DFT results

Calculations on KCsSe (P4/nmm, #129) with sX-LDA yield a calculated E_gap of 2.62 eV.

With HSE06, we obtain for AgCu2AsSe3S (Cm) a calculated E_gap of 0.57 eV.

With HSE06, we obtain for CuCeTlSe3 (Cmcm, #63) a calculated E_gap of 1.26 eV.

With r²SCAN+SOC, we obtain for GaMn2C MAX phase (P6_3/mmc, #194) a calculated E_gap of 0.00 eV.

Calculations on ScCu3O6 (C2/m, #12) with r²SCAN yield a calculated E_gap of 0.72 eV.

Calculations on InNi4La2As3 (P-4m2, #115) with HSE06 yield a calculated E_gap of 0.00 eV.

Calculations on Na3ClBr2 (P-3m1) with HSE06 yield a calculated E_gap of 5.40 eV.

With HISS, we obtain for AlMn2Si (I4/mmm, #139) a calculated E_gap of 0.00 eV.

With HSE06, we obtain for Mo2Cs3O7Br (P6_3/mmc, #194) a calculated E_gap of 4.18 eV.

With HSE06, we obtain for Zn2SrNa2S4 (C2/m, #12) a calculated E_gap of 3.31 eV.

Calculations on ZrCuSiAs-type ZnLaAsO with GW (G0W0@r²SCAN) yield a calculated E_gap of 1.61 eV. Experimentally, it has a band gap of 1.5 eV (tetragonal ZrCuSiAs-type, quoted from earlier work).

Calculations on Mg2CuBaS4 (Cmcm, #63) with HSE06 yield a calculated E_gap of 0.00 eV.

With HSE06, we obtain for Cr2MnNiY4O12 (P-1, #2) a calculated E_gap of 2.64 eV.

With HSE06, we obtain for Rb2Pu2Br7 (Cmmm) a calculated E_gap of 0.00 eV.

Calculations on Ba2CaPd4Sn3 (P-4m2) with r²SCAN yield a calculated E_gap of 0.00 eV.

With DD-RSH-CAM with spin-orbit coupling, we obtain for Zr2P2O12Se (Pc, #7) a calculated E_gap of 8.06 eV.

Calculations on AgY2O4 (I4/mmm, #139) with r²SCAN yield a calculated E_gap of 0.00 eV.

With r²SCAN, we obtain for Sr2IrZn2 (C2/m) a calculated E_gap of 0.00 eV.

With r²SCAN, we obtain for LaZn13 (Fm-3c) a calculated E_gap of 0.00 eV.

Calculations on In8ZnCa2 (P4/mmm, #123) with r²SCAN yield a calculated E_gap of 0.00 eV.

Calculations on Pt3Si (Pnma) with PBEsol yield a calculated E_gap of 0.00 eV.

With HSE06, we obtain for Al5AgTe8 (F-43m, #216) a calculated E_gap of 0.63 eV.

Calculations on NpAu2K2Se4 (C2/m, #12) with HSE06 yield a calculated E_gap of 1.06 eV.

Calculations on Hf2TiZrO8 (Immm, #71) with evGW0@r²SCAN yield a calculated E_gap of 4.76 eV.